Computed values

When Bi2NaKRb4 (No. 187) is calculated with r²SCAN+rVV10 shifted to the HSE06 gap, the refractive index at 589 nm (E ⊥ c) is 3.33 and the refractive index at 589 nm for light polarized along c is 3.02.

We ran hybrid DFT (HSE06) on SrV3B4O12 (No. 1) and found that its computed bandgap energy is 1.02 eV.

We ran PBEsol+D3 on CdSe (cadmium selenide) (No. 87) and found that its volume is 32.7 A^3/atom. As measured, CdSe (P63mc) has a volume of 28.05 Å³/atom (diffraction).

We ran DFT (r2SCAN) on the (10-10) surface of Ba2Ag (P-3m1) (8.2 Å film) and found that its electronic density of states near the Fermi level (within about 0.2 eV) is 1.097 states/eV per atom.

When holes in Ag2SrS2 (No. 164) is calculated with HSE06+SOC, the S (600 K, doping 1e+18 cm⁻³) is 711 μV/K, the S (600 K, doping 1e+19 cm⁻³) is 513 μV/K, the S (600 K, doping 1e+20 cm⁻³) is 319 μV/K and the S (600 K, doping 1e+21 cm⁻³) is 142 μV/K.

When the (0001) face of InNbTaC (No. 194) (slab: large) is calculated with RPBE, the DFT-RPBE adsorption energy E_ads of H is 0.12 eV, the DFT-RPBE adsorption energy E_ads of O is 0.32 eV and the RPBE adsorption energy difference E_ads(H) − E_ads(O) is -0.20 eV.

We ran r²SCAN with HSE06 band edges on an O vacancy in Mg2Li2P3O9N (No. 198) (12b (0.01, 0.89, 0.21)) (remark: further charges may be stable) and found that its zero-phonon line energy E_ZPL for capture of an electron by the defect with charge +2 is 4.79 eV, its Franck-Condon shift dFC for capture of an electron by a center of charge +2 is 3.59 eV, its mean phonon energy ħω for electron capture at q = +2 is 29 meV, its lower-bound Huang-Rhys factor for capture of an electron by the defect with charge +2 is 123.4, its classical activation energy for non-radiative electron capture by a centre of charge +2 is 0.10 eV and its emission peak energy for radiative electron capture in charge state +2 is 1.20 eV.

When a Li contact on AlGaN2(0001) is calculated with r²SCAN with HSE06 band edges (remark: this method failed its lab check), the n-SBH is 0.76 eV and the p-SBH is 3.43 eV.

When Na3NdTm2Se6 (C2/m) is calculated with r²SCAN+rVV10, the volume is 25.2 A^3/atom.

When Au3GeP7 (No. 11) is calculated with DFT (r2SCAN) (remark: metallic, and in good metals electrons carry most of the heat), the B/G is 2.01, the vl is 4.75 km/s, the shear sound velocity is 2.60 km/s, the average sound speed v_avg is 2.90 km/s, the characteristic Debye temperature Θ is 326 K and the minimum lattice thermal conductivity is 0.79 W m⁻¹ K⁻¹.

When substitutional Al on the Si site complexed with a Si-on-C antisite defect in 4H-silicon carbide is calculated with DFT (r2SCAN) (remark: Al_Si–Si_C(+4) may not be converged), the (4+/+) level relative to the valence band maximum is -0.32 eV.

When In3Pd2Ru (No. 123) is calculated with DFT (r2SCAN), the elastic stiffness constant C11 is 201 GPa, the elastic stiffness constant C12 is 117 GPa, the elastic stiffness constant C13 is 131 GPa, the elastic stiffness constant C33 is 172 GPa, the elastic stiffness constant C44 is 71.0 GPa and the elastic stiffness constant C66 is 73.2 GPa.

We ran r²SCAN+U on TiNa2KF6 (No. 1) and found that its volume is 14.8 A^3/atom.

When Si3GeSn2 (No. 156) is calculated with r²SCAN-L, the heat of formation is 0.13 eV atom⁻¹.

When holes in GaIn3O6 (No. 148) is calculated with HSE06+SOC, the peak relaxation-time-normalized power factor at 300 K is 24 ×10¹⁰ W/(m K² s), the peak relaxation-time-normalized power factor at 600 K is 26 ×10¹⁰ W/(m K² s) and the peak relaxation-time-normalized power factor at 900 K is 26 ×10¹⁰ W/(m K² s).

We ran r²SCAN with HSE06 band edges on substitutional Pm on the Mg site in Mg2B2O5 (magnesium pyroborate) (No. 2) (crystallographic site 2i, (x, y, z) = (0.23, 0.21, 0.35)) and found that its E_ZPL (hole capture, initial charge 0) is 5.48 eV, its dFC (hole capture, initial charge state 0) is 1.75 eV, its average phonon energy ⟨ħω⟩ for hole trapping at a defect of charge 0 is 98 meV, its HR factor S, lower limit (h⁺ capture, charge state 0) is 17.9, its classical barrier height Eb for nonradiative h⁺ capture at q = 0 is 1.99 eV and its PL band maximum ħω_max for radiative capture of a VBM hole in charge state 0 is 3.73 eV.